Calculated properties

Within r2SCAN+rVV10, tetradymite-type Bi2SeTe2 is found to have a static εr of 60.5.

Within r2SCAN, Ac2Hf3O9 (P-3c1) is found to have a static εr of 33.6.

hexagonal MoSe2 (P63/mmc, hexagonal) was studied in HSE06+D3, where its static εr equals 13.7. In experiments on MoSe2 (P63/mmc), the static permittivity is 17.8 (2H, in the basal plane, infrared reflectivity).

Within PBEsol, PbZnS2 (P63mc) (remark: doubtful) is found to have a static εr of 11.4.

orthorhombic BiI2S2Sb (Pmn21, orthorhombic) was studied in r2SCAN+rVV10, where its static εr equals 72.2.

cubic Br3ILi4 (Pm-3m, cubic) was studied in LDA, where its static εr equals 19.8.

Ba2LaNbO6 (C2/m) was studied in r2SCAN, where its static εr equals 47.7. In experiments on Ba2LaNbO6 (C2/m), the static permittivity is 45 (Hakki-Coleman resonator).

monoclinic CdMoO6Sr2 (C2/m, monoclinic) was studied in r2SCAN, where its static εr equals 36.1.

rhombohedral O9Te4 (R-3, rhombohedral) was studied in r2SCAN+rVV10, where its static εr equals 16.6.

Within PBEsol, wurtzite TeZn (P63mc, hexagonal) (remark: doubtful) is found to have a static εr of 11.0. As measured, TeZn (zincblende) has a static permittivity of 10.1 (unclamped).

hieratite (F6K2Si) was studied in r2SCAN, where its static εr equals 4.9.

hexagonal S2ScTl (P63/mmc, hexagonal) ((10-10) in-plane biaxial strain of +1%) was studied in r2SCAN, where its static εr equals 31.1.

NaLi3Nb4O12 (C2) was studied in r2SCAN, where its static εr equals 19.8.

Within PBE, orthorhombic AsCa3Sb (Pmm2, orthorhombic) (+2% (001) biaxial strain, out-of-plane dimension fixed) (remark: doubtful) is found to have a static εr of 11.8.

Within PBEsol, zinc blende SZn (uniaxial [111] strain of +1.6%) is found to have a static εr of 9.1. In the lab, unstrained SZn (cubic, F-43m) shows a static permittivity of 8.32.

Within r2SCAN+rVV10, orthorhombic GePdS (Pca21, orthorhombic) is found to have a static εr of 28.5.

Within PBEsol, tetragonal BaClK3Se2 (P4/mmm, tetragonal) (remark: doubtful) is found to have a static εr of 9.6.

Within PBE, tetragonal CaO3Ti (P4mm, tetragonal) (constrained to the PbTiO3 lattice) is found to have a static εr of 20.1. Measurements on unstrained CaO3Ti (Pnma) find a static permittivity of 167.7 (ceramic, 298 K, at 1 MHz).

chalcopyrite CuInS2 (I-42d) was studied in r2SCAN, where its static εr equals 12.1. Experiment gives CuInS2 (I-42d) a static permittivity of 10.2 (4.2 K, exciton series in photoluminescence).

Within PBE, hexagonal BiLi3 (P63/mmc, hexagonal) (uniaxial [0001] strain of -2.4%, laterally clamped) (remark: doubtful) is found to have a static εr of 14.3.

Within r2SCAN+rVV10, InI (Cmcm) is found to have a static εr of 44.3. Measurements on InI (Cmcm) find a static permittivity of 26 (orthorhombic, 298 K).

β-OPb (Pbcm, orthorhombic) was studied in r2SCAN+rVV10, where its static εr equals 75.1. Measurements on it find a static permittivity of 25.9 (β-OPb massicot, orthorhombic).

rosiaite-type CaO6Sb2 was studied in r2SCAN+rVV10, where its static εr equals 8.8.

cubic Rb2S (under 8 GPa) was studied in PBEsol, where its static εr equals 5.1.

rhombohedral GaN2Sc (R-3m, rhombohedral) (constrained to the ScAlN2 lattice) was studied in PBEsol, where its static εr equals 36.0.

Within HSE06, orthorhombic F7KSc2 (Cmmm, orthorhombic) is found to have a static εr of 9.2.

Within r2SCAN, hafnon (HfO4Si) is found to have a static εr of 11.5. As measured, HfO4Si (I41/amd) has a static permittivity of 9.71 (powder, LCR meter at 1 MHz).

Within r2SCAN, tetragonal BaO5SiSr2 (I4/mcm, tetragonal) is found to have a static εr of 15.0.

Within r2SCAN, NaLiBr2 (Pmc21) is found to have a static εr of 4.3.

Zn2(NH2)F3 (Cm) was studied in r2SCAN+rVV10, where its static εr equals 6.2.

InGa2P3 (I-4m2) (-2.4% uniaxial strain along [100]) was studied in r2SCAN, where its static εr equals 11.8.

tetragonal MgO2Zn (P4/mmm, tetragonal) (uniaxial [110] strain of +3%) was studied in PBEsol, where its static εr equals 20.1.